According to GGA-PBE, zinc-blende BP [No. 216] (at 10 GPa) has an average linear thermal expansion coefficient at 300 K of 2.235 ppm/°C, a mean Gruneisen parameter ⟨γ⟩ (300 K) of 0.632, an isobaric heat capacity Cp at T = 300 K of 28.24 J/(mol K) and an entropy at 298.15 K of 18.948 J/(mol K). Experiment gives BP (F-43m) at ambient pressure a linear thermal expansion coefficient of 3.6 10⁻⁶/K (300 K), a heat capacity of 31.34 J/(mol K) (300 K, handbook value) and a standard entropy of 27 J/(mol K).
According to PET-OMAD-S (machine-learned potential), Rb2BrCl [No. 123] has an average linear thermal expansion coefficient at 300 K of 39.00 ppm/°C, a mean Gruneisen parameter ⟨γ⟩ (300 K) of 1.583, an isobaric heat capacity Cp at T = 300 K of 104.00 J/(mol K) and an entropy at 298.15 K of 206.60 J/(mol K).
At the GGA-PBEsol level, Ga4As3N [No. 215] shows an average linear thermal expansion coefficient at 300 K of 6.461 ppm/°C, a mean Gruneisen parameter ⟨γ⟩ (300 K) of 0.842, an isobaric heat capacity Cp at T = 300 K of 181.52 J/(mol K) and an entropy at 298.15 K of 244.00 J/(mol K).
At the GGA-PBEsol level, rock-salt PbSe [No. 225] (at 4 GPa) shows an average linear thermal expansion coefficient at 300 K of 11.48 ppm/°C, a mean Gruneisen parameter ⟨γ⟩ (300 K) of 1.614, an isobaric heat capacity Cp at T = 300 K of 49.70 J/(mol K) and an entropy at 298.15 K of 94.50 J/(mol K). As measured, PbSe (Fm-3m) at ambient pressure has a linear thermal expansion coefficient of 19.4 10⁻⁶/K (298 K) and a standard entropy of 102.5 J/(mol K) (298 K). As measured, PbSe (NaCl type, Fm-3m) at ambient pressure has a Grüneisen parameter of 1.65. As measured, PbSe (cubic, Fm-3m) at ambient pressure has a heat capacity of 50.2 J/(mol K) (298 K).
At the GGA-PBEsol level, C [Fd-3m] (at 3 GPa) shows an average linear thermal expansion coefficient at 300 K of 0.981 ppm/°C, a mean Gruneisen parameter ⟨γ⟩ (300 K) of 0.735, an isobaric heat capacity Cp at T = 300 K of 6.233 J/(mol K) and an entropy at 298.15 K of 2.371 J/(mol K). As measured, C (Fd-3m) at ambient pressure has a linear thermal expansion coefficient of 1 10⁻⁶/K (293 K, selected literature value). As measured, C (diamond, Fd-3m) at ambient pressure has a Grüneisen parameter of 1.1 (298 K, from expansion), a heat capacity of 6.11 J/(mol K) (300 K, type IIa) and a standard entropy of 2.3 J/(mol K) (298 K).
According to PET-OMAD-S (machine-learned potential), LaPb3 [No. 221] has an average linear thermal expansion coefficient at 300 K of 25.41 ppm/°C, a mean Gruneisen parameter ⟨γ⟩ (300 K) of 2.437, an isobaric heat capacity Cp at T = 300 K of 104.52 J/(mol K) and an entropy at 298.15 K of 230.28 J/(mol K). Experimentally, it has a linear thermal expansion coefficient of 17.7 10⁻⁶/K (298 K, thermal expansion measured between 77 and 900 K).
According to GGA-PBEsol, zinc-blende BN has an average linear thermal expansion coefficient at 300 K of 1.626 ppm/°C, a mean Gruneisen parameter ⟨γ⟩ (300 K) of 0.825, an isobaric heat capacity Cp at T = 300 K of 16.232 J/(mol K) and an entropy at 298.15 K of 6.720 J/(mol K). Experiment gives BN (F-43m) a linear thermal expansion coefficient of 1.2 10⁻⁶/K (zinc blende, 300 K) and a heat capacity of 16.6 J/(mol K) (cubic (β)). Experiment gives BN (P63/mmc) a standard entropy of 15 J/(mol K) (298.15 K, evaluated compilation).
At the LDA level, rock-salt ZnO [Fm-3m] (at 12 GPa) shows an average linear thermal expansion coefficient at 300 K of 8.670 ppm/°C, a mean Gruneisen parameter ⟨γ⟩ (300 K) of 1.779, an isobaric heat capacity Cp at T = 300 K of 41.82 J/(mol K) and an entropy at 298.15 K of 42.32 J/(mol K). Experimentally, ZnO (Fm-3m) has a linear thermal expansion coefficient of 15.9 10⁻⁶/K (nanostructure, 298 K, X-ray powder diffraction). Experimentally, ZnO (P63mc) at ambient pressure has a Grüneisen parameter of 0.81. Experimentally, ZnO (hexagonal, P63mc) at ambient pressure has a standard entropy of 44 J/(mol K). Experimentally, ZnO (zincite, P63mc) at ambient pressure has a heat capacity of 40.25 J/(mol K) (298 K).
According to PET-OMAD-S (machine-learned potential), zinc-blende GaN [F-43m] has an average linear thermal expansion coefficient at 300 K of 4.106 ppm/°C, a mean Gruneisen parameter ⟨γ⟩ (300 K) of 0.848, an isobaric heat capacity Cp at T = 300 K of 35.94 J/(mol K) and an entropy at 298.15 K of 33.54 J/(mol K). As measured, GaN (P63mc) has a linear thermal expansion coefficient of 5.6 10⁻⁶/K (single crystal, substrate), a heat capacity of 36 J/(mol K) and a standard entropy of 36.4 J/(mol K) (at 298 K, by low-temperature heat-capacity calorimetry).
At the PET-OMAD-S (machine-learned potential) level, rock-salt HfC [Fm-3m] (at 4 GPa) shows an average linear thermal expansion coefficient at 300 K of 6.038 ppm/°C, a mean Gruneisen parameter ⟨γ⟩ (300 K) of 1.711, an isobaric heat capacity Cp at T = 300 K of 38.32 J/(mol K) and an entropy at 298.15 K of 40.90 J/(mol K). Experimentally, HfC (B1, Fm-3m) at ambient pressure has a heat capacity of 37.4 J/(mol K). Experimentally, HfC (Fm-3m) at ambient pressure has a standard entropy of 41.21 J/(mol K) (298 K). Experimentally, HfC (face-centred cubic, Fm-3m) at ambient pressure has a linear thermal expansion coefficient of 6.73 10⁻⁶/K.
At the PET-OMAD-S (machine-learned potential) level, Sc4SbP3 [Pm-3m] shows an average linear thermal expansion coefficient at 300 K of 10.10 ppm/°C, a mean Gruneisen parameter ⟨γ⟩ (300 K) of 1.467, an isobaric heat capacity Cp at T = 300 K of 184.24 J/(mol K) and an entropy at 298.15 K of 221.04 J/(mol K).
According to PET-OMAD-S (machine-learned potential), antiperovskite Ca3NBi [No. 221] has an average linear thermal expansion coefficient at 300 K of 15.35 ppm/°C, a mean Gruneisen parameter ⟨γ⟩ (300 K) of 1.590, an isobaric heat capacity Cp at T = 300 K of 116.60 J/(mol K) and an entropy at 298.15 K of 160.45 J/(mol K).
At the GGA-PBE level, cubic BAs shows an average linear thermal expansion coefficient at 300 K of 4.346 ppm/°C, a mean Gruneisen parameter ⟨γ⟩ (300 K) of 0.836, an isobaric heat capacity Cp at T = 300 K of 34.82 J/(mol K) and an entropy at 298.15 K of 32.04 J/(mol K). Experiment gives it a linear thermal expansion coefficient of 3.6 10⁻⁶/K (zincblende), a Grüneisen parameter of 0.82 (295 K, from measured expansion), a heat capacity of 34.98 J/(mol K) (300 K, handbook value) and a standard entropy of 31.5 J/(mol K) (298 K).
At the PET-OMAD-S (machine-learned potential) level, ilmenite CdSnO3 [R-3] shows an average linear thermal expansion coefficient at 300 K of 9.053 ppm/°C, a mean Gruneisen parameter ⟨γ⟩ (300 K) of 1.410, an isobaric heat capacity Cp at T = 300 K of 101.75 J/(mol K) and an entropy at 298.15 K of 112.85 J/(mol K).
According to PET-OMAD-S (machine-learned potential), L12 CuPd3 has an average linear thermal expansion coefficient at 300 K of 12.38 ppm/°C, a mean Gruneisen parameter ⟨γ⟩ (300 K) of 2.341, an isobaric heat capacity Cp at T = 300 K of 97.44 J/(mol K) and an entropy at 298.15 K of 137.92 J/(mol K).
At the PET-OMAD-S (machine-learned potential) level, rock-salt TiN [No. 225] shows an average linear thermal expansion coefficient at 300 K of 5.709 ppm/°C, a mean Gruneisen parameter ⟨γ⟩ (300 K) of 1.477, an isobaric heat capacity Cp at T = 300 K of 36.92 J/(mol K) and an entropy at 298.15 K of 30.80 J/(mol K). When it is measured, the linear thermal expansion coefficient is 9.3 10⁻⁶/K (cubic), the heat capacity is 37.1 J/(mol K) (B1, 298.15 K) and the standard entropy is 30.24 J/(mol K) (osbornite, 298 K).
At the PET-OMAD-S (machine-learned potential) level, fluorite-type LuH2 [No. 225] shows an average linear thermal expansion coefficient at 300 K of -0.214 ppm/°C, a mean Gruneisen parameter ⟨γ⟩ (300 K) of -0.042, an isobaric heat capacity Cp at T = 300 K of 30.72 J/(mol K) and an entropy at 298.15 K of 39.87 J/(mol K).
According to GGA-PBE, rock-salt SnAs [Fm-3m] has an average linear thermal expansion coefficient at 300 K of 19.16 ppm/°C, a mean Gruneisen parameter ⟨γ⟩ (300 K) of 2.234, an isobaric heat capacity Cp at T = 300 K of 51.24 J/(mol K) and an entropy at 298.15 K of 88.42 J/(mol K).
According to GGA-PBEsol, antifluorite K2Se [Fm-3m] has an average linear thermal expansion coefficient at 300 K of 27.41 ppm/°C, a mean Gruneisen parameter ⟨γ⟩ (300 K) of 1.307, an isobaric heat capacity Cp at T = 300 K of 75.57 J/(mol K) and an entropy at 298.15 K of 133.02 J/(mol K).
At the PET-OMAD-S (machine-learned potential) level, Ta2VB6 [No. 166] shows an average linear thermal expansion coefficient at 300 K of 6.974 ppm/°C, a mean Gruneisen parameter ⟨γ⟩ (300 K) of 1.688, an isobaric heat capacity Cp at T = 300 K of 147.24 J/(mol K) and an entropy at 298.15 K of 127.62 J/(mol K).
At the PET-OMAD-S (machine-learned potential) level, HfBe [No. 65] shows an average linear thermal expansion coefficient at 300 K of 6.899 ppm/°C, a mean Gruneisen parameter ⟨γ⟩ (300 K) of 1.139, an isobaric heat capacity Cp at T = 300 K of 41.70 J/(mol K) and an entropy at 298.15 K of 50.90 J/(mol K).
At the GGA-PBEsol level, zinc-blende BeSe (at 4 GPa) shows an average linear thermal expansion coefficient at 300 K of 5.269 ppm/°C, a mean Gruneisen parameter ⟨γ⟩ (300 K) of 0.764, an isobaric heat capacity Cp at T = 300 K of 38.44 J/(mol K) and an entropy at 298.15 K of 41.86 J/(mol K).
At the PET-OMAD-S (machine-learned potential) level, NaCl-type ScAs shows an average linear thermal expansion coefficient at 300 K of 11.29 ppm/°C, a mean Gruneisen parameter ⟨γ⟩ (300 K) of 1.548, an isobaric heat capacity Cp at T = 300 K of 47.22 J/(mol K) and an entropy at 298.15 K of 60.12 J/(mol K).
According to GGA-PBEsol, Al3Cu [No. 221] has an average linear thermal expansion coefficient at 300 K of 20.91 ppm/°C, a mean Gruneisen parameter ⟨γ⟩ (300 K) of 2.423, an isobaric heat capacity Cp at T = 300 K of 96.84 J/(mol K) and an entropy at 298.15 K of 124.56 J/(mol K).